C15H15N3O2S (P-1)
functional: r²SCAN+rVV10
computed band gap Eg: 2.6 eV

GaAl₃N₄ (Cm), biaxial ε∥ = -1.5%, (001) plane
functional: HSE06 hybrid DFT
computed band gap Eg: 5.1 eV
experiment: Al0.75Ga0.25N (alloy, wurtzite, P63mc): band gap = 5.25 eV (film, 300 K, deep-UV photoluminescence)

MgZr₃Pt₂PdAl₂ (Amm2)
functional: HSE06 hybrid DFT
computed band gap Eg: 0.0 eV

BaMgHfSe₄ (P4/nbm)
functional: HLE16
computed band gap Eg: 3.0 eV

Zn₂SSe (P3m1)
functional: HSE06 hybrid DFT
computed band gap Eg: 2.7 eV

Co₂B₃ (P6₃/mmc), fixed Ru₂B₃ cell
functional: HISS
computed band gap Eg: 0.0 eV

Na₃Zn₂NiF₉ (P3̄m1)
functional: HSE06 hybrid DFT
computed band gap Eg: 5.5 eV

SnSi₃ (Cmcm), biaxial ε∥ = -3%, (001) plane
functional: GGA-PBEsol
computed band gap Eg: 0.0 eV

orthorhombic perovskite YScO₃
functional: HSE12s
computed band gap Eg: 6.7 eV
experiment: YScO3 (phase not stated): band gap = 5.8 eV (film, co-sputtered on Ge)

half-Heusler TiNiSn (F4̄3m)
functional: r2SCAN meta-GGA
computed band gap Eg: 0.5 eV

Rh₄BeSi₂ (Pnma)
functional: r2SCAN meta-GGA
computed band gap Eg: 0.0 eV

Au₂ZnGeTe₄ (I4̄)
functional: B3LYP
remark: doubtful: the k-points may have missed a band edge, or a crossing of bands
computed band gap Eg: 0.5 eV

A15 Ti3Ir (Pm-3n), +2% uniaxial strain along [001], other dimensions held
functional: HSEsol
computed band gap Eg: 0.0 eV
experiment: unstrained Ti3Ir (Pm-3n): band gap = 0 eV (a metal, no gap)

C16H17CuNO4S (P-1)
functional: HSE06 hybrid DFT
computed band gap Eg: 3.0 eV

TaNiPt (Amm2), 1/1 SL
functional: DFT-LDA
computed band gap Eg: 0.0 eV

orthorhombic ZnGeN₂
functional: an optimally tuned hybrid with spin-orbit coupling
computed band gap Eg: 3.5 eV
experiment: band gap = 3.2 eV (powder, diffuse reflectance at room temperature)